AlCuHf in #216, temperature: 300 by Boltzmann equation in PET-MAD, on a structure that the potential relaxed and DFT didn't → share of the lattice thermal conductivity that is tunnelling between modes at 300 K by the Boltzmann equation in a learned potential 0.30 %, share of the heat-carrying phonons' scattering that is by four-phonon collisions at 300 K by the Boltzmann equation in a learned potential 35.6 %, free path beyond which half of the heat is carried at 300 K by the Boltzmann equation in a learned potential 133.0 nm, lattice thermal conductivity along a at 300 K by the Boltzmann equation in a learned potential 16.61 W/(m K), lattice thermal conductivity along b at 300 K by the Boltzmann equation in a learned potential 16.61 W/(m K), lattice thermal conductivity along c at 300 K by the Boltzmann equation in a learned potential 16.61 W/(m K)
ordered Ag2Ba1.5Sr1.5Te7 in #176, temperature: 300 by Boltzmann equation in PET-MAD, on a structure that the potential relaxed and DFT didn't → share of the lattice thermal conductivity that is tunnelling between modes at 300 K by the Boltzmann equation in a learned potential 54.97 %, share of the heat-carrying phonons' scattering that is by four-phonon collisions at 300 K by the Boltzmann equation in a learned potential 10.7 %, free path beyond which half of the heat is carried at 300 K by the Boltzmann equation in a learned potential 9.0 nm, lattice thermal conductivity along a at 300 K by the Boltzmann equation in a learned potential 0.29 W/(m K), lattice thermal conductivity along b at 300 K by the Boltzmann equation in a learned potential 0.29 W/(m K), lattice thermal conductivity along c at 300 K by the Boltzmann equation in a learned potential 0.46 W/(m K)
O6V2Zn in #15, temperature: 300 by Boltzmann equation in PET-MAD, on a structure that the potential relaxed and DFT didn't → share of the lattice thermal conductivity that is tunnelling between modes at 300 K by the Boltzmann equation in a learned potential 25.32 %, share of the heat-carrying phonons' scattering that is by four-phonon collisions at 300 K by the Boltzmann equation in a learned potential 18.3 %, free path beyond which half of the heat is carried at 300 K by the Boltzmann equation in a learned potential 3.9 nm, lattice thermal conductivity along a at 300 K by the Boltzmann equation in a learned potential 1.64 W/(m K), lattice thermal conductivity along b at 300 K by the Boltzmann equation in a learned potential 1.95 W/(m K), lattice thermal conductivity along c at 300 K by the Boltzmann equation in a learned potential 2.94 W/(m K)
FOV in #62, temperature: 300 by Boltzmann equation in PET-OMat, on a structure that the potential relaxed and DFT didn't → share of the lattice thermal conductivity that is tunnelling between modes at 300 K by the Boltzmann equation in a learned potential 7.80 %, share of the heat-carrying phonons' scattering that is by four-phonon collisions at 300 K by the Boltzmann equation in a learned potential 5.8 %, free path beyond which half of the heat is carried at 300 K by the Boltzmann equation in a learned potential 16.2 nm, lattice thermal conductivity along a at 300 K by the Boltzmann equation in a learned potential 5.72 W/(m K), lattice thermal conductivity along b at 300 K by the Boltzmann equation in a learned potential 16.71 W/(m K), lattice thermal conductivity along c at 300 K by the Boltzmann equation in a learned potential 6.04 W/(m K)
LiGaGe2N4 in I-4, temperature: 300 by Boltzmann equation in PET-MAD, on a structure that the potential relaxed and DFT didn't → share of the lattice thermal conductivity that is tunnelling between modes at 300 K by the Boltzmann equation in a learned potential 0.13 %, share of the heat-carrying phonons' scattering that is by four-phonon collisions at 300 K by the Boltzmann equation in a learned potential 2.0 %, free path beyond which half of the heat is carried at 300 K by the Boltzmann equation in a learned potential 205.2 nm, lattice thermal conductivity along a at 300 K by the Boltzmann equation in a learned potential 66.31 W/(m K), lattice thermal conductivity along b at 300 K by the Boltzmann equation in a learned potential 66.31 W/(m K), lattice thermal conductivity along c at 300 K by the Boltzmann equation in a learned potential 75.88 W/(m K)
As2Be in #141, temperature: 300 by Boltzmann equation in PET-MAD, on a structure that the potential relaxed and DFT didn't → share of the lattice thermal conductivity that is tunnelling between modes at 300 K by the Boltzmann equation in a learned potential 0.30 %, share of the heat-carrying phonons' scattering that is by four-phonon collisions at 300 K by the Boltzmann equation in a learned potential 8.1 %, free path beyond which half of the heat is carried at 300 K by the Boltzmann equation in a learned potential 241.0 nm, lattice thermal conductivity along a at 300 K by the Boltzmann equation in a learned potential 89.56 W/(m K), lattice thermal conductivity along b at 300 K by the Boltzmann equation in a learned potential 89.56 W/(m K), lattice thermal conductivity along c at 300 K by the Boltzmann equation in a learned potential 39.49 W/(m K)
Ba3Al6Si2O16 in C2, temperature: 300 by Boltzmann equation in PET-MAD, on a structure that the potential relaxed and DFT didn't → share of the lattice thermal conductivity that is tunnelling between modes at 300 K by the Boltzmann equation in a learned potential 47.43 %, share of the heat-carrying phonons' scattering that is by four-phonon collisions at 300 K by the Boltzmann equation in a learned potential 14.9 %, free path beyond which half of the heat is carried at 300 K by the Boltzmann equation in a learned potential 1.5 nm, lattice thermal conductivity along a at 300 K by the Boltzmann equation in a learned potential 2.10 W/(m K), lattice thermal conductivity along b at 300 K by the Boltzmann equation in a learned potential 1.21 W/(m K), lattice thermal conductivity along c at 300 K by the Boltzmann equation in a learned potential 1.35 W/(m K)
BeAl2O4 in Pnma, temperature: 300 by Boltzmann equation in PET-MAD, on a structure that the potential relaxed and DFT didn't → share of the lattice thermal conductivity that is tunnelling between modes at 300 K by the Boltzmann equation in a learned potential 2.70 %, share of the heat-carrying phonons' scattering that is by four-phonon collisions at 300 K by the Boltzmann equation in a learned potential 3.0 %, free path beyond which half of the heat is carried at 300 K by the Boltzmann equation in a learned potential 42.1 nm, lattice thermal conductivity along a at 300 K by the Boltzmann equation in a learned potential 19.00 W/(m K), lattice thermal conductivity along b at 300 K by the Boltzmann equation in a learned potential 29.11 W/(m K), lattice thermal conductivity along c at 300 K by the Boltzmann equation in a learned potential 30.95 W/(m K) [experimental value: thermal conductivity = 0.23 W/(cm K) (alexandrite, 300 K), thermal conductivity = 23 W/(m K) (single crystal, undoped)]
BeGeP2Se2Zn2 in #25, temperature: 300 by Boltzmann equation in PET-MAD, on a structure that the potential relaxed and DFT didn't → share of the lattice thermal conductivity that is tunnelling between modes at 300 K by the Boltzmann equation in a learned potential 0.43 %, share of the heat-carrying phonons' scattering that is by four-phonon collisions at 300 K by the Boltzmann equation in a learned potential 9.6 %, free path beyond which half of the heat is carried at 300 K by the Boltzmann equation in a learned potential 197.9 nm, lattice thermal conductivity along a at 300 K by the Boltzmann equation in a learned potential 24.28 W/(m K), lattice thermal conductivity along b at 300 K by the Boltzmann equation in a learned potential 22.25 W/(m K), lattice thermal conductivity along c at 300 K by the Boltzmann equation in a learned potential 14.15 W/(m K)
AsRuTe in #14, temperature: 300 by Boltzmann equation in PET-MAD, on a structure that the potential relaxed and DFT didn't → share of the lattice thermal conductivity that is tunnelling between modes at 300 K by the Boltzmann equation in a learned potential 0.51 %, share of the heat-carrying phonons' scattering that is by four-phonon collisions at 300 K by the Boltzmann equation in a learned potential 4.1 %, free path beyond which half of the heat is carried at 300 K by the Boltzmann equation in a learned potential 72.3 nm, lattice thermal conductivity along a at 300 K by the Boltzmann equation in a learned potential 18.50 W/(m K), lattice thermal conductivity along b at 300 K by the Boltzmann equation in a learned potential 20.31 W/(m K), lattice thermal conductivity along c at 300 K by the Boltzmann equation in a learned potential 20.26 W/(m K)
CuInTe2 in #115, temperature: 300 by Boltzmann equation in PET-MAD, on a structure that the potential relaxed and DFT didn't → share of the lattice thermal conductivity that is tunnelling between modes at 300 K by the Boltzmann equation in a learned potential 0.45 %, share of the heat-carrying phonons' scattering that is by four-phonon collisions at 300 K by the Boltzmann equation in a learned potential 20.7 %, free path beyond which half of the heat is carried at 300 K by the Boltzmann equation in a learned potential 122.5 nm, lattice thermal conductivity along a at 300 K by the Boltzmann equation in a learned potential 10.32 W/(m K), lattice thermal conductivity along b at 300 K by the Boltzmann equation in a learned potential 10.32 W/(m K), lattice thermal conductivity along c at 300 K by the Boltzmann equation in a learned potential 8.49 W/(m K) [experimental value: CuInTe2 (I-42d): thermal conductivity = 5.4 W/(m K) (300 K); CuInTe2 (chalcopyrite, I-42d): thermal conductivity = 4.9 W/(m K) (300 K)]